Calculated properties

Mn5Ga6 (space group C2/m) by r2SCAN => constant-volume heat capacity (Cv, 50 K) 73 J/(mol K), constant-volume heat capacity (Cv, 100 K) 177 J/(mol K), constant-volume heat capacity (Cv, 200 K) 243 J/(mol K), constant-volume heat capacity (Cv, 298 K) 260 J/(mol K), constant-volume heat capacity (Cv, 600 K) 271 J/(mol K), constant-volume heat capacity (Cv, 1000 K) 273 J/(mol K)
ZnBeSe2 (space group Cm) by r2SCAN => constant-volume heat capacity (Cv, 50 K) 23.6 J/(mol K), constant-volume heat capacity (Cv, 100 K) 51.2 J/(mol K), constant-volume heat capacity (Cv, 200 K) 77.2 J/(mol K), constant-volume heat capacity (Cv, 298 K) 87.6 J/(mol K), constant-volume heat capacity (Cv, 600 K) 96.4 J/(mol K), constant-volume heat capacity (Cv, 1000 K) 98.4 J/(mol K)
BiRuTe (space group P21/c) by r2SCAN => constant-volume heat capacity (Cv, 50 K) 25.2 J/(mol K), constant-volume heat capacity (Cv, 100 K) 51.9 J/(mol K), constant-volume heat capacity (Cv, 200 K) 67.5 J/(mol K), constant-volume heat capacity (Cv, 298 K) 71.4 J/(mol K), constant-volume heat capacity (Cv, 600 K) 74.1 J/(mol K), constant-volume heat capacity (Cv, 1000 K) 74.4 J/(mol K)
Na3Ga(HPO4)(PO4)(OH) (space group C2/m) by r2SCAN => constant-volume heat capacity (Cv, 50 K) 46 J/(mol K), constant-volume heat capacity (Cv, 100 K) 121 J/(mol K), constant-volume heat capacity (Cv, 200 K) 216 J/(mol K), constant-volume heat capacity (Cv, 298 K) 274 J/(mol K), constant-volume heat capacity (Cv, 600 K) 355 J/(mol K), constant-volume heat capacity (Cv, 1000 K) 389 J/(mol K)
Ca3BiTe (space group Cmce) by r²SCAN+rVV10 => constant-volume heat capacity (Cv, 50 K) 55.0 J/(mol K), constant-volume heat capacity (Cv, 100 K) 95.0 J/(mol K), constant-volume heat capacity (Cv, 200 K) 116.0 J/(mol K), constant-volume heat capacity (Cv, 298 K) 120.5 J/(mol K), constant-volume heat capacity (Cv, 600 K) 123.5 J/(mol K), constant-volume heat capacity (Cv, 1000 K) 124.5 J/(mol K)
PSe (space group C2/m) by r²SCAN+rVV10 => constant-volume heat capacity (Cv, 50 K) 17.0 J/(mol K), constant-volume heat capacity (Cv, 100 K) 27.6 J/(mol K), constant-volume heat capacity (Cv, 200 K) 39.6 J/(mol K), constant-volume heat capacity (Cv, 298 K) 44.4 J/(mol K), constant-volume heat capacity (Cv, 600 K) 48.4 J/(mol K), constant-volume heat capacity (Cv, 1000 K) 49.4 J/(mol K)
BaLaAgSe2S (space group Cmcm) by r²SCAN+rVV10 => constant-volume heat capacity (Cv, 50 K) 66.6 J/(mol K), constant-volume heat capacity (Cv, 100 K) 112.8 J/(mol K), constant-volume heat capacity (Cv, 200 K) 138.0 J/(mol K), constant-volume heat capacity (Cv, 298 K) 144.0 J/(mol K), constant-volume heat capacity (Cv, 600 K) 148.2 J/(mol K), constant-volume heat capacity (Cv, 1000 K) 149.4 J/(mol K)
AgBSe2 (space group P-1) by r²SCAN+rVV10 => constant-volume heat capacity (Cv, 50 K) 38.0 J/(mol K), constant-volume heat capacity (Cv, 100 K) 60.0 J/(mol K), constant-volume heat capacity (Cv, 200 K) 77.6 J/(mol K), constant-volume heat capacity (Cv, 298 K) 85.6 J/(mol K), constant-volume heat capacity (Cv, 600 K) 95.2 J/(mol K), constant-volume heat capacity (Cv, 1000 K) 98.0 J/(mol K)
LuCuO2 (space group R-3m) by r2SCAN => constant-volume heat capacity (Cv, 50 K) 23.2 J/(mol K), constant-volume heat capacity (Cv, 100 K) 42.8 J/(mol K), constant-volume heat capacity (Cv, 200 K) 68.0 J/(mol K), constant-volume heat capacity (Cv, 298 K) 81.2 J/(mol K), constant-volume heat capacity (Cv, 600 K) 94.0 J/(mol K), constant-volume heat capacity (Cv, 1000 K) 97.6 J/(mol K)
clinopyroxene magnesium metagermanate (MgGeO3) by r2SCAN => constant-volume heat capacity (Cv, 50 K) 7.0 J/(mol K), constant-volume heat capacity (Cv, 100 K) 29.0 J/(mol K), constant-volume heat capacity (Cv, 200 K) 67.0 J/(mol K), constant-volume heat capacity (Cv, 298 K) 88.5 J/(mol K), constant-volume heat capacity (Cv, 600 K) 113.0 J/(mol K), constant-volume heat capacity (Cv, 1000 K) 120.0 J/(mol K)
lutetium dititanate (Lu2Ti2O7) (space group C2/m) by r2SCAN => constant-volume heat capacity (Cv, 50 K) 37 J/(mol K), constant-volume heat capacity (Cv, 100 K) 92 J/(mol K), constant-volume heat capacity (Cv, 200 K) 167 J/(mol K), constant-volume heat capacity (Cv, 298 K) 208 J/(mol K), constant-volume heat capacity (Cv, 600 K) 253 J/(mol K), constant-volume heat capacity (Cv, 1000 K) 266 J/(mol K)
hexagonal barium dichloride (BaCl2) by r²SCAN+rVV10 => constant-volume heat capacity (Cv, 50 K) 31.8 J/(mol K), constant-volume heat capacity (Cv, 100 K) 56.4 J/(mol K), constant-volume heat capacity (Cv, 200 K) 69.3 J/(mol K), constant-volume heat capacity (Cv, 298 K) 72.3 J/(mol K), constant-volume heat capacity (Cv, 600 K) 74.1 J/(mol K), constant-volume heat capacity (Cv, 1000 K) 74.7 J/(mol K); vs experimental value: BaCl2 (Pnma): heat capacity 75.1 J/(mol K) (298.15 K)
CaLaGaO4 (space group Pnma) by r2SCAN => constant-volume heat capacity (Cv, 50 K) 22.4 J/(mol K), constant-volume heat capacity (Cv, 100 K) 62.3 J/(mol K), constant-volume heat capacity (Cv, 200 K) 115.5 J/(mol K), constant-volume heat capacity (Cv, 298 K) 140.7 J/(mol K), constant-volume heat capacity (Cv, 600 K) 164.5 J/(mol K), constant-volume heat capacity (Cv, 1000 K) 170.8 J/(mol K)
KPrS2 (space group R-3m) by r²SCAN+rVV10 => constant-volume heat capacity (Cv, 50 K) 28.8 J/(mol K), constant-volume heat capacity (Cv, 100 K) 64.0 J/(mol K), constant-volume heat capacity (Cv, 200 K) 88.0 J/(mol K), constant-volume heat capacity (Cv, 298 K) 94.0 J/(mol K), constant-volume heat capacity (Cv, 600 K) 98.4 J/(mol K), constant-volume heat capacity (Cv, 1000 K) 99.2 J/(mol K)
RhTaO4 (space group I41md) by r2SCAN => constant-volume heat capacity (Cv, 50 K) 13.8 J/(mol K), constant-volume heat capacity (Cv, 100 K) 41.4 J/(mol K), constant-volume heat capacity (Cv, 200 K) 84.6 J/(mol K), constant-volume heat capacity (Cv, 298 K) 109.8 J/(mol K), constant-volume heat capacity (Cv, 600 K) 136.8 J/(mol K), constant-volume heat capacity (Cv, 1000 K) 144.6 J/(mol K)
α-aluminum trihydride (AlH3) by r2SCAN => constant-volume heat capacity (Cv, 50 K) 2.4 J/(mol K), constant-volume heat capacity (Cv, 100 K) 10.0 J/(mol K), constant-volume heat capacity (Cv, 200 K) 24.8 J/(mol K), constant-volume heat capacity (Cv, 298 K) 38.0 J/(mol K), constant-volume heat capacity (Cv, 600 K) 66.4 J/(mol K), constant-volume heat capacity (Cv, 1000 K) 83.2 J/(mol K); vs experimental value: heat capacity 41.16 J/(mol K) (298.15 K, low-temperature calorimetry)
C12H10Cl2HgN2O4 (space group P-1) by r²SCAN+rVV10 => constant-volume heat capacity (Cv, 50 K) 96 J/(mol K), constant-volume heat capacity (Cv, 100 K) 170 J/(mol K), constant-volume heat capacity (Cv, 200 K) 254 J/(mol K), constant-volume heat capacity (Cv, 298 K) 329 J/(mol K), constant-volume heat capacity (Cv, 600 K) 508 J/(mol K), constant-volume heat capacity (Cv, 1000 K) 626 J/(mol K)
calcite-type chromium orthoborate (CrBO3) by r²SCAN+U => constant-volume heat capacity (Cv, 50 K) 2.5 J/(mol K), constant-volume heat capacity (Cv, 100 K) 17.5 J/(mol K), constant-volume heat capacity (Cv, 200 K) 51.0 J/(mol K), constant-volume heat capacity (Cv, 298 K) 73.0 J/(mol K), constant-volume heat capacity (Cv, 600 K) 104.0 J/(mol K), constant-volume heat capacity (Cv, 1000 K) 116.0 J/(mol K)
CsCl-type ZrOs by r2SCAN => constant-volume heat capacity (Cv, 50 K) 12.2 J/(mol K), constant-volume heat capacity (Cv, 100 K) 31.6 J/(mol K), constant-volume heat capacity (Cv, 200 K) 44.0 J/(mol K), constant-volume heat capacity (Cv, 298 K) 47.0 J/(mol K), constant-volume heat capacity (Cv, 600 K) 49.2 J/(mol K), constant-volume heat capacity (Cv, 1000 K) 49.6 J/(mol K)
SmSnF7 (space group P21/c) by r2SCAN => constant-volume heat capacity (Cv, 50 K) 43.2 J/(mol K), constant-volume heat capacity (Cv, 100 K) 101.7 J/(mol K), constant-volume heat capacity (Cv, 200 K) 162.9 J/(mol K), constant-volume heat capacity (Cv, 298 K) 189.0 J/(mol K), constant-volume heat capacity (Cv, 600 K) 214.2 J/(mol K), constant-volume heat capacity (Cv, 1000 K) 220.5 J/(mol K)
MgFeTi4O10 (space group Amm2) by r²SCAN+U => constant-volume heat capacity (Cv, 50 K) 26 J/(mol K), constant-volume heat capacity (Cv, 100 K) 101 J/(mol K), constant-volume heat capacity (Cv, 200 K) 227 J/(mol K), constant-volume heat capacity (Cv, 298 K) 296 J/(mol K), constant-volume heat capacity (Cv, 600 K) 366 J/(mol K), constant-volume heat capacity (Cv, 1000 K) 387 J/(mol K)
monoclinic strontium metaniobate (SrNb2O6) by r2SCAN => constant-volume heat capacity (Cv, 50 K) 24.3 J/(mol K), constant-volume heat capacity (Cv, 100 K) 71.1 J/(mol K), constant-volume heat capacity (Cv, 200 K) 137.7 J/(mol K), constant-volume heat capacity (Cv, 298 K) 171.9 J/(mol K), constant-volume heat capacity (Cv, 600 K) 207.9 J/(mol K), constant-volume heat capacity (Cv, 1000 K) 217.8 J/(mol K); vs experimental value: heat capacity 170.2 J/(mol K) (298.15 K)
zero-dimensional perovskite Cs4PbBr6 (space group R-3c) by r²SCAN+rVV10 => constant-volume heat capacity (Cv, 50 K) 199 J/(mol K), constant-volume heat capacity (Cv, 100 K) 251 J/(mol K), constant-volume heat capacity (Cv, 200 K) 268 J/(mol K), constant-volume heat capacity (Cv, 298 K) 272 J/(mol K), constant-volume heat capacity (Cv, 600 K) 274 J/(mol K), constant-volume heat capacity (Cv, 1000 K) 274 J/(mol K)
NiTi2O5 (space group Cmcm) by r²SCAN+U => constant-volume heat capacity (Cv, 50 K) 13.6 J/(mol K), constant-volume heat capacity (Cv, 100 K) 53.6 J/(mol K), constant-volume heat capacity (Cv, 200 K) 116.0 J/(mol K), constant-volume heat capacity (Cv, 298 K) 149.6 J/(mol K), constant-volume heat capacity (Cv, 600 K) 184.0 J/(mol K), constant-volume heat capacity (Cv, 1000 K) 193.6 J/(mol K)